Computed values

## Zr8SiC3 [R-3m, #166], at 8 GPa
MGGAC results
computed bandgap energy: 0.00 eV

## Gd2Y2O4TeF2 [P21/c, #14]
HSE06 results
computed bandgap energy: 2.04 eV

## Sr4Sb2S [I4/mmm, #139]
HSE06 results
computed bandgap energy: 1.46 eV

## NaGaAs [C2/m, #12]
PBEsol results
remark: doubtful: the gap is so narrow that the bands may be crossed or inverted
computed bandgap energy: 0.09 eV

## aluminum oxychloride (AlOCl) [Pmmn, #59]
B3LYP results
remark: it relaxed far from the starting structure
computed bandgap energy: 7.46 eV

## C8H30N4O12P4 [P-1, #2]
HSE06 results
computed bandgap energy: 7.64 eV

## Mg2ZnN2 [I4/mmm, #139]
DD-r2SCANH with spin-orbit coupling results
computed bandgap energy: 1.70 eV

## CsRb2CrO4 [I-42m, #121]
HSE06 results
computed bandgap energy: 2.33 eV

## ordered Ga0.75Al0.25As0.625Sb0.375 [R3m, #160]
r2SCAN results
computed bandgap energy: 0.00 eV

## RbYbS2 [R-3m]
HSE06 results
computed bandgap energy: 2.25 eV

## Cs3Tl2I3Br2 [I4/mmm, #139]
HSE06 results
computed bandgap energy: 3.68 eV

## wurtz-kesterite Ag2ZnSiS4, at 1.5 GPa
PBEsol+D3 results
computed bandgap energy: 1.92 eV
observed: Ag2ZnSiS4 (Pc) at ambient pressure: optical gap = 3.28 eV (at an unstated temperature, by diffuse reflectance spectroscopy)

## CdPtSn2O6 [Cmmm, #65], +1.5% uniaxial deformation along [001], cell otherwise fixed
HSE06 results
remark: doubtful
computed bandgap energy: 0.22 eV

## rhombohedral TiF3 [R-3c]
PBE+D3 results
computed bandgap energy: 0.00 eV

## NaCdSbS3 [C2/c, #15]
HSE06 results
computed bandgap energy: 2.38 eV

## ZnIn2GeN4 [Pc]
HSE06 results
computed bandgap energy: 1.63 eV

## Rb2In2(Te4O10)(TeO3)2 [P-1, #2], single point on the r2SCAN geometry
G₀W₀@PBE results
computed bandgap energy: 4.89 eV

## (H3O)K(HSO4)2 [P21/c, #14]
HSE06 results
computed bandgap energy: 7.54 eV

## ScNi2Rh [P4/mmm, #123]
r2SCAN results
computed bandgap energy: 0.00 eV

## CrNb2O6 [P42/mnm]
HSE06 results
computed bandgap energy: 1.02 eV

## NaYW2O8 [I-4, #82], lattice fixed to that of NaBiW2O8
r2SCAN0 results
computed bandgap energy: 6.61 eV

## TaWZr2C4 [R-3m, #166]
r2SCAN results
computed bandgap energy: 0.00 eV

## MgZr2Ta [Pmmm, #47]
r2SCAN results
computed bandgap energy: 0.00 eV

## SrSnS2 [P21/c, #14]
HSE06 results
computed bandgap energy: 1.84 eV

## Ba2IrPdIn4 [Amm2, #38], (010) surface, 6.8 Å thick
HSE06 results
computed bandgap energy: 0.00 eV

## hexagonal diamond silicon [P63/mmc, #194], shear strain of +3% between the [1-100] and [0001] directions
HLE16 results
computed bandgap energy: 1.32 eV
observed: unstrained Si (4-layer polytype, P63/mmc): band gap = 1.2 eV (optical transmission)

## ordered In0.5Al0.5N [Pna21, #33]
r2SCAN results
computed bandgap energy: 2.07 eV
observed: In0.5Al0.5N (alloy, wurtzite, P63mc): optical gap = 2.56 eV (film, sputtered on sapphire, degenerate n-type 10^20-10^21 cm-3, Burstein-Moss shifted)

## AlV4S8 [F-43m, #216]
HSE06 results
computed bandgap energy: 1.39 eV

## hexagonal beryllium nitride, (0001) in-plane biaxial strain of +2.4%
PBEsol results
computed bandgap energy: 3.35 eV
observed: Be3N2 (Ia-3): band gap = 3.8 eV (film, ellipsometry)

## ScZrAl4 [F-43m]
LAK results
computed bandgap energy: 0.00 eV

## ordered InSe0.5S0.5 [Cm, #8], +1% axial strain in the [010] direction
HSE06+D3(BJ) results
computed bandgap energy: 1.82 eV

## ThFe2Co2Si2P10 [C2/m, #12]
HSE06 results
computed bandgap energy: 0.46 eV